We ran r²SCAN on tetragonal Sr2Pd4As3 (I-4m2) ((001) in-plane biaxial strain of +0.5%) and found that its atomic volume is 21.0 Å^3/atom.
We ran r²SCAN+rVV10 on orthorhombic GdDySe2I2 (Pmm2) and found that its atomic volume is 35.4 Å^3/atom.
We ran r²SCAN+D3(BJ) on trigonal TiTaSTe3 (P3m1) and found that its atomic volume is 25.1 Å^3/atom.
We ran PBEsol on cubic NbPt2 (Fd-3m) and found that its atomic volume is 16.2 Å^3/atom. Measurements on NbPt2 (Immm) find a volume of 15.60 Å³/atom (diffraction).
We ran MEAM (force field) on monoclinic V4Ni (C2/m) ((001) in-plane biaxial strain of +3%) and found that its atomic volume is 13.4 Å^3/atom.
When rhombohedral Nb2CuAl3 (R-3m) is calculated with r²SCAN, the atomic volume is 15.1 Å^3/atom.
When hexagonal Rh (P6_3/mmc) is calculated with PET-MAD-S 1.6 (machine-learned potential), the atomic volume is 13.8 Å^3/atom. When Rh (Fm-3m) is measured, the volume is 13.75 Å³/atom (diffraction).
We ran r²SCAN on tetragonal YPd7Ge2 (I4/mmm) and found that its atomic volume is 16.7 Å^3/atom.
When Cd3Hg2S4Te (Imm2) (+1.5% biaxial strain in the (100) plane) is calculated with HISS+SOC, the atomic volume is 27.2 Å^3/atom.
We ran LAK on cubic Sc2IrCu (Fm-3m) and found that its atomic volume is 17.4 Å^3/atom.
We ran OFR2 on Pb3S2Se (Immm) and found that its atomic volume is 26.7 Å^3/atom.
We ran r²SCAN on La3RhAl3Ge2 (P-62m) and found that its atomic volume is 22.6 Å^3/atom.
When tetragonal Cr2Mn3Al (P4/mmm) ((100) in-plane biaxial strain of +1.5%) is calculated with r²SCAN, the atomic volume is 11.4 Å^3/atom.
When tetragonal AgAlSiTe4 (I-4) is calculated with r²SCAN+rVV10, the atomic volume is 30.4 Å^3/atom.
When cubic VCrMnAl (F-43m) is calculated with r²SCAN, the atomic volume is 13.1 Å^3/atom.
We ran r²SCAN on Hf7Rh3 (P4/mmm) and found that its atomic volume is 18.9 Å^3/atom.